IrNaP (No. 198) was studied in DFT (r2SCAN), where its density equals 6.84 g/cm3, its formation energy ΔE_cp relative to the most competing phases equals 122 meV atom⁻¹, its cohesive energy E_c equals 4.34 eV/atom and its DOS at the Fermi level equals 0.44 per eV per atom.
GeIrMn₆ (No. 225) was studied in DFT (r2SCAN) (remark: the magnetic order is undecided), where its maximum local moment m_max equals 3.80 μ_B, its μ_0M_s equals 0.69 T, its absolute DOS spin polarization at E_F equals 17 % and its energetic preference for ferromagnetism over the lowest-lying alternative ordering equals -165 meV per magnetic atom.
Experiment gives MgAl2O4 (cubic spinel, Fd-3m) at ambient pressure a highest zone-centre phonon of 768 cm⁻¹ (single crystal, confocal Raman). Within DFT-PBEsol, magnesium aluminum oxide spinel (under 3 GPa) (remark: without LO-TO splitting) is found to have a top zone-centre optical mode of 759 1/cm.
AsNpTe (No. 139) was studied in r2SCAN+rVV10, where its heat of formation equals -1.13 eV/atom.
K₂NaP₃Zn₃ (No. 189) was studied in DFT (r2SCAN) (remark: without LO-TO splitting), where its top zone-centre optical mode equals 382 1/cm.
Within DFT (r2SCAN), Be₂Ir₂Pr (No. 70) is found to have a density of 10.95 g/cm3, a formation energy ΔE_cp relative to the most competing phases of 34 meV atom⁻¹ and a DOS at the Fermi level of 0.42 per eV per atom.
TbIrGe2 (Immm) was studied in DFT (r2SCAN), where its density equals 10.86 g/cm3, its formation energy ΔE_cp relative to the most competing phases equals -32 meV atom⁻¹ and its DOS at the Fermi level equals 0.28 per eV per atom.
Within DFT-PBE, iridium diselenide (No. 205) is found to have a total magnetic moment per atom of 0.00 μ_B/atom.
Within DFT (r2SCAN), Pd₂Si₃Y₃ (No. 63) is found to have a density of 5.96 g/cm3, a formation energy ΔE_cp relative to the most competing phases of 4 meV atom⁻¹, a cohesive energy E_c of 5.33 eV/atom and a DOS at the Fermi level of 0.30 per eV per atom.
Experimentally, Cu4LaNi (P6/mmm) has a formation enthalpy of -93.3 kJ/mol (298 K). Cu₄LaNi (No. 65) was studied in DFT (r2SCAN), where its heat of formation equals -0.17 eV/atom.
TaSe4 (Cccm) was studied in DFT (r2SCAN), where its minimum plasma energy over polarizations equals 1.07 eV, its solar absorption efficiency of a flat surface equals 72 %, its light transmittance τ_v of a layer of thickness 200 nm under daylight illumination equals 4 %, its reflectance R at λ = 633 nm equals 23 %, its plasmonic quality factor −ε_1/ε_2 at 633 nm equals 0.00 and its difference in reflectivity between polarization directions at a wavelength of 633 nm equals 12 points.
Within HSE06@PBE, Al₂AsInP₂ (No. 119) (constrained to the GaAl₂P₂As lattice) is found to have a theoretical minimum direct band gap of 2.419 eV.
Ba₅CdGe₃ (No. 193) was studied in DFT (r2SCAN), where its density equals 5.19 g/cm3, its formation energy ΔE_cp relative to the most competing phases equals 168 meV atom⁻¹, its cohesive energy E_c equals 3.00 eV/atom and its DOS at the Fermi level equals 0.88 per eV per atom.
Within MACE-MPA-0 (machine-learned potential), rock-salt lithium iodide (+2% [001] uniaxial strain) is found to have a minimum optical phonon frequency ω_min at the Γ point (imaginary modes negative) of -36.57 1/cm.
Within rigid-ion Morse (force field), MnO₃Zr (No. 161) (remark: not the ground state) is found to have an elastic tensor component C44 of 117.7 GPa, an isotropic Poisson ratio (VRH) of 0.276, a longitudinal acoustic velocity (polycrystalline average) of 7.591 km/s, an aggregate shear-wave velocity V_S of 4.224 km/s and a θ_D from elastic constants of 605.7 K.
Cs₂H₆RhTl (No. 225) was studied in r2SCAN+rVV10, where its theoretical smallest valence-to-conduction band separation at the same k-point equals 2.02 eV.
Cu₅LaS₄ (No. 13) was studied in DFT-PBE, where its theoretical electronic band gap equals 1.08 eV.
When NaBH4 (Fm-3m) is measured, the density is 1074 kg/m³ (298 K). sodium tetrahydroborate (No. 186) was studied in DFT-PBE, where its density equals 1.01 g/cm3, its formation energy ΔE_cp relative to the most competing phases equals 9 meV atom⁻¹ and its cohesive energy E_c equals 3.05 eV/atom.
AuCl₃Rb (No. 14) was studied in hybrid DFT (HSE06), where its theoretical electronic band gap equals 1.27 eV.
BF₅H₂Zn₂ (No. 8) was studied in the Bethe-Salpeter equation (on r2SCAN's bands), where its BSE-calculated electron–hole binding energy of the lowest-lying spin-singlet exciton equals 1.772 eV, its energy of the first bright exciton relative to the lowest singlet exciton equals 0.000 meV, its energy spacing from the lowest singlet exciton (S_1) to the first nondark one equals 0.000 meV, its total oscillator strength of the first bright excitonic transition equals 5.96 per nm³, its oscillator strength of the first bright exciton along its strongest polarization direction equals 17.9 per nm³ and its E(S_1) − E(T_1) equals 415.0 meV.
Within DFT (r2SCAN), Co₅Pd (No. 123) is found to have a maximum local moment m_max of 2.10 μ_B, a μ_0M_s of 1.66 T, an absolute DOS spin polarization at E_F of 71 % and an energetic preference for ferromagnetism over the lowest-lying alternative ordering of 15 meV per magnetic atom.
Within DFT-PBE, MnS3 (Pnma) is found to have a V/N of 16.3 A^3/atom.
MnO₄V₂ (No. 88) (u: 8.0, double counting: following, kelvin: 600) was studied in PBEsol+DMFT at 600 K with U = 8 eV, where its spectral weight on magnetic ions normalised to the total at the poorer edge of the DMFT energy gap, assigned 0 if there is no gap or a broad band sets it equals 85 %.
Sc2Ge (P63/mmc) was studied in vdW-DF-cx, where its D(E) averaged from about 0.2 eV below to about 0.2 eV above E_F equals 1.333 states/eV per atom.
Within r2SCAN, of the electrons alone, at long wavelengths, BaPTe₃ (No. 14) is found to have a birefringence of 0.122 and a n of 2.892.
Within DFT (r2SCAN), CaGe₃NiTm (No. 59) is found to have a V/N of 19.4 A^3/atom.
Within DFT-PBEsol, PbSnTe₂ (No. 123) is found to have a V/N of 32.2 A^3/atom.
Within DFT (r2SCAN), double perovskite HoO₆SbSr₂ is found to have a bulk modulus K of 149 GPa.
layered lithium chromium oxide was studied in r2SCAN+rVV10, where its total magnetic moment per atom equals 0.00 μ_B/atom.
Within DFT (r2SCAN), a sheet of HfSiTe (+1% biaxial strain in its plane) (remark: doubtful) is found to have a D(E) averaged from about 0.2 eV below to about 0.2 eV above E_F of 0.279 states/eV per atom.
Within r2SCAN0, B₂F₈LiNa (No. 14) is found to have a theoretical smallest valence-to-conduction band separation at the same k-point of 12.03 eV, a density of 2.48 g/cm3 and a formation energy ΔE_cp relative to the most competing phases of 4 meV atom⁻¹.
L12 Ga₃Sc (No. 221) (biaxially strained by -2.25% in the (111) plane, cell otherwise fixed) was studied in DFT-PBE, where its minimum optical phonon frequency ω_min at the Γ point (imaginary modes negative) equals 135.9 1/cm.